Calculations on RbLiAl2Cl8 in R-3 with r²SCAN+rVV10 yield a field gradient Vzz (Rb) of 0.29 ×10²¹ V/m², a field gradient's asymmetry (Rb) of 0.00, a quadrupole coupling size (Rb) of 0.928 MHz, a highest NQR line (Rb) of 0.464 MHz, a field gradient Vzz (Li) of -0.009 ×10²¹ V/m² and a field gradient's asymmetry (Li) of 0.00.

With DFT (r2SCAN), we obtain for Ti3Nb2C4 in C2/m a permittivity at 633 nm (ε1) of 7.3 and a permittivity at 633 nm (ε2) of 22.

Calculations on Hf2Cr3Mn in C2/m with DFT (r2SCAN) yield a bulk modulus of 100 GPa.

With DFT (r2SCAN), we obtain for Ba3YPt2O9 in P-3m1 an electrons per atom (filled shells, Ba 5p) of 5.9, a band centre from the Fermi level (filled shells, Ba 5p) of -11.25 eV, an electrons per atom (filled shells, Y 4d) of 1.4, a band centre from the Fermi level (filled shells, Y 4d) of -3.55 eV, an electrons per atom (filled shells, Pt 5d) of 7.4 and a band centre from the Fermi level (filled shells, Pt 5d) of -4.36 eV.

Calculations on TlP15 in P-1 with r²SCAN+rVV10 yield a volume of 23 Å³ per atom.

With r²SCAN+rVV10, we obtain for the AgAuF4 (112) [I4/mcm]/InSe (0001) [P63/mmc] interface a work of separation of 0.317 J/m², a shortest distance across of 2.81 Å and an interface dipole of 0.695 eV.

Calculations on LaAuS3 in P21/m with SevenNet-l3i5+D3(BJ) (machine-learned potential) yield a volume of 24 Å³ per atom.

With DFT (r2SCAN), we obtain for PbZr3O8 in I-42m an electron density of states mass of 0.96 m_e, an effective density of conduction states at 300 K of 2.4e+19 per cm³, a distance to the next conduction band of 2.34 eV, a hole mass of 4.0 m_e, a hole density of states mass of 5.3 m_e and an effective density of valence states at 300 K of 3.1e+20 per cm³.

Calculations on Ag2SiS3 in Cc (-2% uniaxial strain along [010]) with DFT (PBEsol) yield a lowest optical phonon at the zone centre (negative if imaginary) of 28.96 cm⁻¹.

Calculations on Y2SbSe in Pmmn with r²SCAN+rVV10 yield a states at Fermi level with spin-orbit coupling of 0.33 per eV per atom.

Calculations on LiTaO3 in Pnma with DFT (r2SCAN) yield an energy of formation of -2.8 eV per atom. In the lab, LiTaO3 (rhombohedral, R3c) shows a formation enthalpy of -1416 kJ/mol (powder, 298 K, oxide melt solution calorimetry with thermochemical cycle).

With r²SCAN+U+rVV10, we obtain for KAg2VCl6 in R3 a magnetisation of 0.095 T.

With DFT (r2SCAN), we obtain for Cu3V2O8 in P21/c a highest phonon frequency of 932 cm-1, a highest longitudinal phonon frequency at gamma of 932 cm-1, a mean phonon frequency of 379 cm-1, a Debye temperature of the mean phonon frequency of 727 K, a widest phonon gap of 150 cm-1 and a zero point energy of 70.5 meV/atom.

With r²SCAN+rVV10, we obtain for BiSc3O6 in P21/c a density of 5.67 g/cm³, an energy above competing phases of 55 meV/atom and a cohesive energy of 6.44 eV/atom.

With DFT (r2SCAN), we obtain for HfSi2N4 in R-3 a net moment of 0.0 μB per atom.

With r²SCAN+rVV10, we obtain for KNa2ScBr6 in R3 a field gradient Vzz (K) of 0.51 ×10²¹ V/m², a field gradient's asymmetry (K) of 0.00, a quadrupole coupling size (K) of 0.750 MHz, a highest NQR line (K) of 0.375 MHz, a field gradient Vzz (Sc) of -0.23 ×10²¹ V/m² and a field gradient's asymmetry (Sc) of 0.00.

With DFT (r2SCAN), we obtain for AuSc3O6 in P-1 (at 600 K) a lattice thermal conductivity within one 100 nm grain (a) of 3.6 W/(m K), a lattice thermal conductivity within one 100 nm grain (b) of 3.4 W/(m K) and a lattice thermal conductivity within one 100 nm grain (c) of 2.6 W/(m K).

Calculations on LuAu3As2 in C2/m (on the lattice of LaAu3As2) with DFT (r2SCAN) (remark: doubtful: a control may not isolate what it is meant to, or may not be quite as described) yield a density of states within about 0.4 eV of the Fermi level of 0.328 states/eV per atom.

With DFT (r2SCAN), we obtain for Ca4AuSnN2 in Amm2 a field gradient Vzz (Sn) of 21.0 ×10²¹ V/m² and a field gradient's asymmetry (Sn) of 0.41.

With r²SCAN+U, we obtain for sarcopside-type Fe3(PO4)2 a Curie Weiss temperature of -46 K.

Calculations on CsLiZnS2 in I-4m2 with PET-OMAD-S (machine-learned potential) yield a mean lattice thermal conductivity at 300 K of 2.312 W/(m K), a lattice thermal conductivity across the c axis at 300 K of 2.635 W/(m K), a lattice thermal conductivity along the c axis at 300 K of 1.667 W/(m K) and a mean lattice thermal conductivity at 300 K with a single isotope of each element of 2.348 W/(m K).

With a hybrid's calculation of manganese's light (HSE06 ΔSCF on r²SCAN+U's structure, scaled to measurement), we obtain for CaYGaO4 in Pnma an energy of Mn²⁺'s emission of 2.1 eV.

Calculations on MgRu2O6 in P42/mnm (at 300 K) with DFT (r2SCAN) yield a median free path (heat carriers) of 79 nm, a median speed (heat carriers) of 3.9 km/s and a median lifetime (heat carriers) of 18 ps.

With r²SCAN+rVV10, we obtain for Tl5InI6 in C2/m a nearest neighbours (In–I) of 3.45 Å and a nearest neighbours (Tl–I) of 3.47 Å.

Calculations on Cd substituting for Ag in Ag2SeO3 in P21/c (site 4e at 0.23 0.08 0.13) with r²SCAN with HSE06 band edges yield a zero phonon line (hole capture at charge -1) of 2.48 eV, a relaxation energy (hole capture at charge -1) of 0.72 eV, a mean phonon energy (hole capture at charge -1) of 28 meV, a classical barrier to nonradiative capture (hole capture at charge -1) of 1.07 eV, an emission peak if radiative (hole capture at charge -1) of 1.76 eV and an emission width at 300 K (hole capture at charge -1) of 0.48 eV.

With r²SCAN + spin-orbit coupling, we obtain for Cu3VSeS3 in R3m a valence spin splitting of 0.00 meV and a conduction spin splitting of 0.00 meV.

With r²SCAN + spin-orbit coupling, we obtain for mobile holes (h⁺) in NaSr3NbO6 in R-3c a highest power factor over relaxation time (300 K) of 14 ×10¹⁰ W/(m K² s), a highest power factor over relaxation time (600 K) of 18 ×10¹⁰ W/(m K² s) and a highest power factor over relaxation time (900 K) of 19 ×10¹⁰ W/(m K² s).

With DFT (r2SCAN), we obtain for MnNi4Pt in Cmmm a nearest neighbours (Ni–Ni) of 2.44 Å and a nearest neighbours (Mn–Pt) of 2.58 Å.

Calculations on Cs2HgPb in Cmcm with r²SCAN shifted to the HSE06 gap + spin-orbit coupling yield a refractive index at 589 nm (along a) of 2.42, a refractive index at 589 nm (along b) of 3.16 and a refractive index at 589 nm (along c) of 2.71.

With DFT (r2SCAN), we obtain for KH4C2PO6 in P21 a powder d of 0.10 pm/V, a largest d with pump and harmonic polarised alike of 0.15 pm/V and a Miller ratio of 0.045 pm/V.

Calculations on CsTl2CuCl5 in I422 with r²SCAN+U+rVV10 yield a volume of 29 Å³ per atom.

Calculations on Al2BAs3 in I-4m2 with DFT (r2SCAN) yield a computed smallest direct gap of 1.161 eV.